Simulation summary

Crystal; Space group; Case; Method; Remark; Result; observed
C4H12F4O2Se2Sn2; P-1, no. 2; uniaxial strain ε = -2.4% along [100]; HSE06+D3; -; "lattice parameter a 5.719 Å; b-axis length 7.663 Å; length of lattice vector c 7.963 Å; density 2.962 g/cm^3; mean NN distance 1.409 Å; d_min(O–first shell) 1.711 Å"; -
ZrMn2Ge2; I4/mmm, no. 139; -; r2SCAN; -; "minimum Ge–Ge interatomic distance 2.43 Å; distance between the nearest manganese and germanium atoms 2.43 Å; distance between the nearest zirconium and germanium atoms 2.93 Å"; -
Y5Ni2Pt; I4/mcm, no. 140; -; r2SCAN; -; cell volume per atom 23.1 Å^3/atom; -
Cs3PSeS2; Cc, no. 9; -; PET-MAD-S 1.6 (machine-learned potential); -; cell volume per atom 35.8 Å^3/atom; -
CdZn3Te2Se2; Amm2; -; MACE-MPA-0 (machine-learned potential); -; ΔH_f -0.56 eV atom⁻¹; -
C20H20AsF6O4S12; P-1, no. 2; -; HSE06+D3(BJ); -; density of states N(E) averaged over approximately E_F ± 0.4 eV 0.062 states/eV per atom; -
La4Cu6MnS10; P-1, no. 2; neutral Va_{Mn}, manganese-rich environment; r2SCAN; -; formation energy before relaxation 2.56 eV; -
C2H12FFeN6O8S2; C2/c, no. 15; -; r²SCAN+rVV10; -; "hole effective mass along [001] 5.3 mₑ; effective hole mass parallel to b 24 mₑ; effective hole mass m_h along the reciprocal axis a* 35 mₑ"; -
V2FeRh5; Pbam, no. 55; -; r2SCAN; -; "vanadium electric field gradient (V_zz) -0.52 ×10²¹ V/m²; η of the EFG at V 0.30; magnitude of the V quadrupole coupling constant 0.649 MHz; V NQR frequency ν_NQR (highest line) 0.138 MHz; iron electric field gradient (V_zz) 3.43 ×10²¹ V/m²; η of the EFG at Fe 0.42"; -
RbAlF4; P4/mbm; -; r2SCAN; -; "valence-band hole effective mass within the ab plane 5.0 mₑ; hole effective mass along [001] 5.7 mₑ"; -
CV2; P-3m1, no. 164; -; r2SCAN; -; cell volume per atom 10.8 Å^3/atom; CV2 (Pbcn): volume 10.99 Å³/atom (diffraction)
CaPt5Si3; Cmcm; -; r2SCAN; -; "PDOS(E_F) of calcium 3d orbitals per eV per atom of Ca 0.22; PDOS(E_F) of platinum 5d orbitals per eV per atom of Pt 0.25; PDOS(E_F) of silicon 3p orbitals per eV per atom of Si 0.32"; -
CuZn2AlTe4; I-42m; -; r²SCAN+rVV10 and r²SCAN; -; "C11 77.8 GPa; C12 43.9 GPa; C13 44.7 GPa; C33 77.6 GPa; C44 35.4 GPa; C66 35.1 GPa"; -
YSe2Cl2; C2/m, no. 12; -; r²SCAN+rVV10; -; "effective hole mass 2° away from the [10−1] direction 1.9 mₑ; effective hole mass m_h parallel to [101] 3.5 mₑ; effective hole mass parallel to b 12 mₑ"; -
MoCo3Ni3; P4mm, no. 99; -; r2SCAN; -; cell volume per atom 11.2 Å^3/atom; -
ordered Hf0.5Zr0.5CuSn2; P4mm, no. 99; -; PET-OMat-S (machine-learned potential); -; "C44 37.14 GPa; Poisson's ratio (Hill) 0.313; polycrystalline P-wave velocity 4.027 km/s; polycrystalline transverse sound velocity 2.101 km/s; Debye temperature derived from elastic moduli 257.0 K"; -
BeZnSn2As4; I-42m; -; r2SCAN; -; "electronic part of the relative permittivity (ε_el) 12.7; lattice contribution to the static dielectric constant 1.92; refractive index 3.56; birefringence Δn 0.033; sub-gap reflectivity R 0.315; electronic polarizability α_e 36.1 Å³ per formula unit"; -
Cu3NbTe3S; R3m, no. 160; conduction electrons; HSE06 with spin–orbit coupling; -; "thermopower S with 1e+18 carriers/cm³ at 600 K -691 μV/K; thermopower S with 1e+19 carriers/cm³ at 600 K -493 μV/K; thermopower S with 1e+20 carriers/cm³ at 600 K -296 μV/K; thermopower S with 1e+21 carriers/cm³ at 600 K -114 μV/K"; -
ZnInF6; R-3, no. 148; shear strain of +1.8% between the [0001] and [1-100] directions; TM; -; density of states N(E) averaged over approximately E_F ± 0.2 eV 0.915 states/eV per atom; -
VO2(M); -; -; r²SCAN+U; -; "root-mean-square displacement of V along one axis at 0 K 0.040 Å; root-mean-square displacement of O along one axis at 0 K 0.054 Å"; -
NbRh2Cu; P4/mmm, no. 123; lattice parameters set to ZrRh2Cu values; r2SCAN; -; "phonon-limited basal-plane resistivity at 300 K 14.73 micro-ohm cm; ρ_ph(300 K) along c 17.27 micro-ohm cm; dimensionless electron–phonon coupling λ_el-ph 0.203; electronic mean free path at T = 300 K 16.84 nm"; -
ordered Mg0.75Zn0.25Se; P-43m, no. 215; Fe_{Mg}; HSE06; -; "ε(1+/0) − E_v 0.77 eV; donor ionization energy (1+/0) 2.48 eV"; -
AgCuIn2Se4; I-42m, no. 121; hole transport; r²SCAN with spin–orbit coupling; The undoped crystal's own electrons and holes change the coefficient by 10 μV/K or more up to 10¹⁹ per cm³ at 300 K, up to 10²⁰ at 600 K and up to 10²⁰ at 900 K, and the second set's often at heavier doping and lower temperature too. Those values, of which some even have their sign reversed, hang on the gap, and on giving electrons and holes the same relaxation time. r2SCAN usually makes a gap too narrow. HSE06 gives these bands a gap of 0.59 eV; max. power factor/τ (Seebeck magnitude ≥ 100 μV/K, T = 300 K) 11 ×10¹⁰ W/(m K² s); -
RbOsOCl4; C2/m, no. 12; recoil-free γ-ray resonance absorption by osmium-189; r²SCAN+rVV10; -; Os isomer shift relative to a ¹⁸⁹Ir source 0.14 mm/s; -